First-principles data

* ZrIr6Zn5 (#65): DFT-r2SCAN calculated band gap with spin-orbit coupling 0.00 eV
* Ba2Sc2O5 (Pbam): DFT-r2SCAN field gradient Vzz (Ba) -6.53 ×10²¹ V/m², field gradient's asymmetry (Ba) 0.74, quadrupole coupling size (Ba) 37.2 MHz, highest NQR line (Ba) 20.2 MHz, field gradient Vzz (Sc) 4.76 ×10²¹ V/m², field gradient's asymmetry (Sc) 0.10
* RbKO (#166): DFT-r2SCAN lowest optical phonon at the zone centre (negative if imaginary) 81.63 cm⁻¹, mean lattice thermal conductivity at 300 K 1.883 W/(m K), lattice thermal conductivity across the c axis at 300 K 1.914 W/(m K), lattice thermal conductivity along the c axis at 300 K 1.820 W/(m K), mean lattice thermal conductivity at 300 K with a single isotope of each element 1.886 W/(m K)
* Zr6PdZn5 (Immm): DFT-r2SCAN nearest neighbours (Zr–Zn) 2.87 Å, nearest neighbours (Zr–Pd) 2.89 Å
* SrCr2O4 (Pmmn), (201) surface, ending in Sr (out of SrO8) over 8 O (out of SrO8) and Sr2Cr8, from the bulk band edges: r2SCAN+U surface electron affinity 1.53 eV
* Pa-3 RuTe2(100) on Fm-3m SrTe(100): r2SCAN+rVV10 with HSE06 band edges valence offset (film less substrate) 0.05 eV, conduction offset (film less substrate) -1.44 eV
* MgNiPdO4 (#74): r2SCAN+U net magnetic moment 0.00 μB/atom
* CsRe(H3PO4)(HPO4)2 (#2): DFT-r2SCAN mean on site force constant (Cs) 22 N/m, mean on site force constant (Re) 574 N/m, mean on site force constant (H) 207 N/m, mean on site force constant (P) 1019 N/m, mean on site force constant (O) 401 N/m
* LaCuOSe(100) with a Cu2ZnGeTe4(001) overlayer: r2SCAN+rVV10 work of separation 0.85 J/m², shortest distance across 1.90 Å, interface dipole 1.61 eV
* Ni2In3 (P-3m1): DFT-r2SCAN mean linear thermal expansion at 300 K 14.4 ppm/K, mean linear thermal expansion from 300 to 1000 K 14.9 ppm/K, fully quasi harmonic thermal expansion at 300 K 15.7 ppm/K, electrons part of thermal expansion 0.1 ppm/K, mean Gruneisen parameter at 300 K 2.02, thermal pressure at 300 K 4.6 MPa/K
* Sc5O (#15), (010) surface: DFT-r2SCAN (remark: perhaps lowered by a distortion) surface energy 1.24 J/m2
* Hf2ZrRu3 (#123): DFT-r2SCAN unscreened plasma energy of free electrons 4.35 eV, least unscreened plasma energy over polarisations 4.23 eV, lowest plasmon 12.57 eV, sunlight absorbed by an opaque piece 47 %, daylight through a 10 nm film 22 %, width of hyperbolic range 0.00 eV
* NbS3-I (#2): r2SCAN+rVV10 and r2SCAN electron Frohlich coupling 0.130, electron polaron binding 4.9 meV, electron polaron mass 0.54 m_e, hole Frohlich coupling 0.267, hole polaron binding 9.8 meV, hole polaron mass 1.6 m_e
* CoAsS(010) with an YIr2(100) overlayer: r2SCAN+rVV10 (remark: this method failed a lab check: work of separation) work of separation 2.58 J/m²
* kesterite Cu2ZnGeS4 (#82), uniaxially strained by -2% along [110]: mBJ calculated smallest direct gap 1.315 eV; vs expt.: unstrained Cu2ZnGeS4 (I-4): band gap = 2.11 eV (10 K, optical transmission)
* Ti4BiN2S (#187), Sn_Ti (site 1 of 2), 1-in-16 replacement: AM05 density of states within about 0.4 eV of the Fermi level 0.552 states/eV per atom